Computed values

* 2H-WSe2 in No. 194, H(Se) center: HSE06 zero-phonon line (ZPL) for hole capture at q = -1 1.08 eV, dFC (hole capture, initial charge state -1) 0.25 eV, average phonon energy for hole capture in charge state -1 57 meV, classical hole capture barrier from the configuration coordinate diagram (initial charge -1) 0.68 eV, emission peak energy for radiative hole capture in charge state -1 0.83 eV, full width at half maximum of the emission band at room temperature for hole capture at charge -1 0.32 eV
* K2Ho2PaS6 in No. 12: r2SCAN+rVV10 DOS effective mass md* of the conduction band 1.7 mₑ, NC (300 K) 5.4e+19 cm⁻³, separation between the lowest conduction band and the next one of the same spin 0.06 eV, absolute energy difference between the majority- and minority-spin conduction band edges 0.11 eV, effective mass of holes 48 mₑ, valence-band density-of-states effective mass 11 mₑ
* SrFeIrO5 in No. 2: r2SCAN+U 44 component of the elastic stiffness tensor in Voigt notation 54.2 GPa, 55 component of the elastic stiffness tensor in Voigt notation 51.4 GPa, 66 component of the elastic stiffness tensor in Voigt notation 57.9 GPa, 14 component of the elastic stiffness tensor in Voigt notation -2.9 GPa, 15 component of the elastic stiffness tensor in Voigt notation 43.4 GPa, 16 component of the elastic stiffness tensor in Voigt notation -34.6 GPa
* Cu3(SeO3)2Br2 in No. 12: r2SCAN+rVV10 (remark: without LO-TO splitting) highest optical phonon frequency at Γ 832 cm⁻¹
* Rb2Ca(CO3)2 in No. 166: r²SCAN average electron effective mass 0.87 mₑ
* Mg2GeSe4 in No. 62, Se(i) center, in the growth that favours it most: r2SCAN with HSE06 band edges (remark: further charges may be stable) E_form (EF at midgap) 1.53 eV
* Ti2HgBr4 in No. 12, (0 1 0) surface, 8.6 Å film: HISS theoretical electronic band gap 1.3 eV
* C10H16F6N10O2Si in No. 2: r2SCAN+rVV10 me* at 15° from b 4.1 mₑ, effective mass of electrons at an angle of 16° to the normal of the (100) plane 6.1 mₑ
* rocksalt SrO: r²SCAN E(VB) − E(VB−1) 0.00 eV
* Zr5Pt3 in P63/mcm, (11-22) surface: r²SCAN surface energy γ 1.7 J/m^2
* CdGaON in Pca21, Co on Ga's site, in equilibrium with the phases into which the crystal would decompose: r2SCAN with HSE06 band edges formation energy at the VBM for charge state +3 0.27 eV, formation energy at the VBM for charge state +2 -0.09 eV, formation energy at the VBM for charge state +1 0.29 eV, formation energy at the VBM for charge state 0 1.34 eV, formation energy at the VBM for charge state -1 3.43 eV
* RbVO2(SeO4)·3H2O in No. 4: r²SCAN mean net atomic charge of Rb from Bader analysis 0.91 e, mean net atomic charge of V from Bader analysis 2.30 e, mean net atomic charge of H from Bader analysis 0.63 e, mean net atomic charge of Se from Bader analysis 2.98 e, mean net atomic charge of O from Bader analysis -1.11 e
* GdIr3B2 in No. 191: r²SCAN (remark: the magnetic order is undecided) net magnetic moment μ 1.2 μB/atom
* Ge3Te2Se in No. 156: r2SCAN+rVV10 average electron effective mass 0.19 mₑ
* FrNaCuPo2 in No. 119: PET-MAD-S 1.6 (machine-learned potential) (remark: doubtful: it relaxed to a cell whose proportions differ from the given one's by over 8%; without LO-TO splitting) highest optical phonon frequency at Γ 236 cm⁻¹
* Ta3AlC2 in No. 194, (10-10) surface, a half layer of TaAl termination above TaC: r²SCAN surface energy γ 2.8 J/m^2
* LiCe2AgO2Te2 in No. 115: r²SCAN principal EFG component Vzz at the Li site -0.032 ×10²¹ V/m², EFG asymmetry (Li) 0.00, unsigned quadrupole coupling constant (QCC) of Li 0.031 MHz, Li NQR frequency ν_NQR (highest line) 0.016 MHz, principal EFG component Vzz at the Ag site -3.15 ×10²¹ V/m², EFG asymmetry (Ag) 0.00
* CuFe2I6Br2 in No. 2: r2SCAN+U+rVV10 principal EFG component Vzz at the Br site 21.7 ×10²¹ V/m², EFG asymmetry (Br) 0.02, unsigned quadrupole coupling constant (QCC) of Br 162 MHz, Br NQR frequency ν_NQR (highest line) 80.9 MHz
* CaPtInSn in No. 12: r²SCAN reflectance (λ = 450 nm) 55 %, reflectance (λ = 550 nm) 50 %, reflectance (λ = 633 nm) 51 %, reflectance (λ = 650 nm) 51 %
* cubic BAs: HSE06+BSE 589 nm refractive index with excitonic contributions included 3.353 [experimental value: refractive index = 3.04 (at 908 nm, Fabry-Perot interference)]
* Ag2Au3In2 in C2/m: r²SCAN volume-specific absorption cross-section σ_abs/V of a small sphere in H₂O (400–700 nm) 16 μm²/μm³, volume-specific absorption cross-section σ_abs/V of a small sphere in H₂O (700–1350 nm) 2.3 μm²/μm³
* CsNS2O4F2 in P21/c: r²SCAN energy above hull (E_hull) 105 meV per atom, cohesive energy Ec 3.95 eV atom⁻¹, ρ 2.96 g/cc
* TaNbMo6 in No. 123, +2% biaxial strain in the (100) plane: HSE06 electronic density of states near the Fermi level (within about 0.2 eV) 0.389 states/eV per atom, energy difference ΔE with respect to the unstrained lattice 14.22 meV per atom, mean biaxial stress (tension positive) 7.162 GPa
* Tl4Bi3SbSe8 in No. 166: r2SCAN+rVV10 energy above hull (E_hull) 2 meV per atom, cohesive energy Ec 3.07 eV atom⁻¹, ρ 7.82 g/cc, E_form (SOC) -0.389 eV atom⁻¹
* HfRhPtAl in I-4m2: r²SCAN EFG asymmetry (Hf) 0.00, principal EFG component Vzz at the Rh site -5.87 ×10²¹ V/m², EFG asymmetry (Rh) 0.00
* 2H-BaNiO3, +3% biaxial strain in the (0001) plane: PBEsol energy difference ΔE with respect to the unstrained lattice 14.78 meV per atom, mean biaxial stress (tension positive) 5.724 GPa
* PbCo2SbO6 in No. 146: r2SCAN+U net magnetic moment μ 0.0 μB/atom
* Mg3(BO3)2 in Pnnm, Ge on B's site: r2SCAN with HSE06 band edges (+1/-1) thermodynamic transition level above the valence band edge 4.71 eV, (+1/-1) thermodynamic transition level below the conduction band edge 2.56 eV
* WSnS4 in No. 12, nanosheet, 1 layer: r2SCAN+D3(BJ) (remark: doubtful) energy of cleavage 0.4 J/m^2
* Mg5PaN5 in No. 12: r²SCAN density of states at the Fermi level with spin-orbit coupling 0.02 per eV per atom
* wurtzite-derived Zn3MoN4: r²SCAN energy above hull (E_hull) 0.0 meV per atom, cohesive energy Ec 4.01 eV atom⁻¹, ρ 5.97 g/cc
* Cd5B3O9F in No. 8, neutral v(Cd) center (next to 2 F and 4 O), 36-atom cell: PBEsol total spin magnetic moment of the cell 2 μB, max. atomic spin moment ms 0.150 μB